Compound, Symmetry, Theory, Shear modulus of a randomly oriented polycrystal [GPa], Aggregate Young's modulus [GPa], Effective isotropic Poisson ratio, C11 [GPa], C12 [GPa], C13 [GPa], measured
rock-salt VN, #225, RPBE, 144, 365, 0.270, 509, 142, 142, "shear modulus = 142 GPa (NaCl type), Young's modulus = 357 GPa (NaCl type); VN (Fm-3m): Poisson's ratio = 0.256 (film, VRH average of measured elastic constants), C11 = 533 GPa (film, line-focus acoustic microscopy), C12 = 135 GPa (film, line-focus acoustic microscopy)"
Th3P4-type La3S4, -, optB86b-vdW, 35.0, 91.9, 0.314, 131, 58.1, 58.1, -
Ni, Fm-3m, BEEF-vdW, 89.2, 230, 0.289, 256, 144, 144, "shear modulus = 79 GPa (fcc, commercial purity), Young's modulus = 205 GPa (fcc, 288 K), Poisson's ratio = 0.31 (293 K), C11 = 248.1 GPa (single crystal, 300 K), C12 = 154.9 GPa (fcc, 298 K)"
gamma-TiAl, P4/mmm, optB86b-vdW, 70.7, 177, 0.250, 207, 61.0, 88.1, "TiAl (γ, P4/mmm): shear modulus = 70.1 GPa, Young's modulus = 175 GPa, Poisson's ratio = 0.238"
Ni3Si, #221, BLYP, 79.0, 207, 0.308, 260, 140, 140, Young's modulus = 139.3 GPa
InZr2C MAX phase, -, BEEF-vdW, 83.6, 203, 0.212, 248, 60.8, 56.4, -
AlB2-type VB2, -, BEEF-vdW, 244, 571, 0.167, 684, 118, 127, Young's modulus = 510 GPa
BaCrO4, Pnma, r2SCAN0, 15.5, 42.6, 0.374, 94.7, 49.5, 40.0, -
Ti2CS, #194, PBEsol, 145, 350, 0.203, 358, 106, 116, "shear modulus = 125 GPa (211 MAX phase), Young's modulus = 292 GPa (hexagonal MAX phase, polycrystal, 298 K, sound velocities), Poisson's ratio = 0.16 (ultrasonic pulse-echo sound velocities)"
paraelectric CsH2PO4, -, rev-vdW-DF2, 11.4, 29.7, 0.301, 87.0, 13.3, 10.5, -
BaV2O6·H2O, #19, optB86b-vdW, 17.9, 45.9, 0.282, 63.0, 31.7, 24.7, -
NaCl-type YbS, -, OFR2, 57.6, 136, 0.185, 193, 11.9, 11.9, -
ReB4, #194, revTPSS, 234, 566, 0.212, 595, 144, 126, -
FeGdO3, #62, r2SCAN+D4, 85.8, 224, 0.306, 293, 147, 148, -
AlV2C MAX phase, -, PBE+D3, 144, 344, 0.196, 361, 82.9, 114, "shear modulus = 116 GPa, Young's modulus = 277 GPa (polycrystal, sound velocity), Poisson's ratio = 0.2 (211 MAX phase)"